Calculated properties

r2SCAN+rVV10 with HSE06 band edges run on β-GeSe₂, N substitutional on Se (N_Se), site 4e at 0.43 0.17 0.4, in the growth that favours it most finished: formation energy for EF in the middle of the band gap = 2.37 eV
r2SCAN+U run on rhombohedral NaO₃U in No. 161 finished: average volume per atom = 14 A^3/atom; vs measured: NaO3U (Pnma): volume 14.14 Å³/atom (diffraction)
DFT-HSE06 run on 3R-GaSe, Br substitutional on Se (Br_Se), site 3a at 0 0 0.29 finished: ZPL energy for hole capture by the 0 charge state = 1.33 eV, relaxation energy for hole capture in charge state 0 = 0.71 eV, average phonon energy for hole capture in charge state 0 = 16 meV, lower bound on the Huang–Rhys factor S for hole capture in charge state 0 = 43.6, classical activation energy for non-radiative capture of a hole by the defect with charge 0 = 0.13 eV, free-to-bound emission peak (radiative hole capture, initial q = 0) = 0.62 eV
r2SCAN+rVV10 with HSE06 band edges run on F-43m Li2AgSb(110) on F-43m GaN(110) finished: barrier height for holes going from Li₂AgSb to GaN = 2.58 eV, barrier height for electrons going from GaN to Li₂AgSb = 0.25 eV
DFT-HSE06 run on tetragonal Be₂N₈Si₅ in No. 111 finished: calculated band gap Eg = 4.4 eV
DFT-r2SCAN run on orthorhombic GaPd₂Pt in No. 69 finished: enthalpy of formation = -0.5 eV/atom
DFT-r2SCAN run on Sc4RhCu3 in Pmmm (remark: metallic, and in good metals electrons carry most of the heat) finished: K/G = 2.56, vl = 5.28 km s⁻¹, transverse wave speed cT = 2.67 km s⁻¹, Debye velocity = 3.00 km s⁻¹, θ_Debye = 348 K, κL,min = 0.90 W/m·K
r2SCAN with HSE06's shift run on amorphous Al67Hf24Ti9 oxide (remark: a learned potential made the glass) finished: calculated E_Tauc = 4.79 eV, optical constant n at 633 nm = 1.873
DFT-r2SCAN run on monoclinic BCMn₂Y in No. 8 finished: elastic modulus c46 = -0.1 GPa
DFT-r2SCAN run on monoclinic O₅SeZr in No. 15 finished: number of electrons in occupied 4d states per Zr atom = 1.7, centre of gravity of the occupied Zr 4d states with respect to the top of the valence band = -3.35 eV, number of electrons in occupied 4p states per Se atom = 1.4, centre of gravity of the occupied Se 4p states with respect to the top of the valence band = -6.90 eV, number of electrons in occupied 2p states per O atom = 4.9, centre of gravity of the occupied O 2p states with respect to the top of the valence band = -3.15 eV
r2SCAN+rVV10 run on GeSiSe3 in P-31m, at 300 K (remark: metallic, and in good metals electrons carry most of the heat; the lattice part leaves out scattering by electrons, so may be too high) finished: lattice thermal conductivity (κl) along [100] = 3.5 W/m·K, phonon thermal conductivity along b = 3.5 W/m·K, lattice part of the thermal conductivity along c = 1.1 W/m·K
DFT-HSE06 run on ilmenite-type O₃SnZn, Al substitutional on Sn (Al_Sn) (remark: further charges may be stable) finished: (0/-1) defect level above the top of the valence band = 1.03 eV, (0/-1) defect level below the bottom of the conduction band = 2.33 eV
DFT-r2SCAN run on Ag2CdSiS4 in I-42m finished: shear modulus = 16.9 GPa, Young's modulus E = 46.7 GPa, transverse contraction ratio = 0.38, ρ = 4.51 g/cm³, B = 63.9 GPa, Ranganathan–Ostoja-Starzewski anisotropy index = 0.47
DFT-r2SCAN run on orthorhombic ClEuO₃Te in No. 62, 151Eu Mössbauer spectroscopy finished: Eu IS vs. EuF₃ = 1.4 mm/s
DFT-r2SCAN run on orthorhombic Al₄YZn in No. 63 finished: CIE 1976 lightness = 85, redness (a*) = 0.00, color parameter b* = -1, chroma (C*ab) = 1
MACE-MPA-0 (machine-learned potential) run on monoclinic Cu₃GaO₆Y₂ in No. 12 finished: Debye temperature from elastic constants = 368.1 K